Computed values

K2Li(SCN)3 (space group Pna21) by r2SCAN shifted to the HSE06 gap -> refractive index for 589 nm light polarised parallel to the a-axis 1.82, refractive index n_b at 589 nm 1.77, index of refraction for c-polarized light (589 nm) 1.79
triclinic CuWO4 (space group P-1) by r2SCAN+U -> mean atomic volume 11 A^3/atom; vs measured: volume 11.10 Å³/atom (diffraction)
Ti6NiS2 (space group P-62m) by r²SCAN -> bulk modulus B 156 GPa
zinc-blende BAs, diffusion of B-site Zn via B vacancies, q = -4 by r²SCAN (remark: The guest and the vacancy have formal charges of one sign, so they may repel, and be kept together only by the definition; In r2SCAN a form with the empty site further from the guest, or the host further rearranged, lies up to 0.2 eV below the lowest compact form; The r2SCAN search in 216 sites also met a path whose top is at only about 3.1 eV; this method missed its lab check) -> three-dimensional diffusion barrier 3.75 eV
MgSc4Al5 (space group P4/mmm, tetragonal), +3% biaxial strain in the (001) plane, other dimensions held by HSE06 -> average DOS within approximately ±0.2 eV of the Fermi level 0.447 states/eV per atom, strain energy per atom 17.16 meV/atom, half-trace of the in-plane stress tensor (compression negative) 4.466 GPa
TiF4 (space group I4/mmm), (105) surface by r2SCAN+rVV10 (remark: perhaps lowered by a distortion) -> surface energy γ 0.3 J m⁻²
AgGaS0.5Se1.5 (space group I-42d, tetragonal), substitutionally disordered alloy by HSE06 -> calculated band gap with SOC 1.55 eV, calculated bandgap bowing coefficient b 0.19 eV
C2/m NbSb2(001) on Pmc21 AlGaN2(010) [wurtzite (10-10)], fit 2 by r2SCAN+rVV10 with HSE06 band edges (remark: this method failed a lab check: a barrier's change between two metals on one substrate) -> electron injection barrier 1.60 eV, hole injection barrier 2.79 eV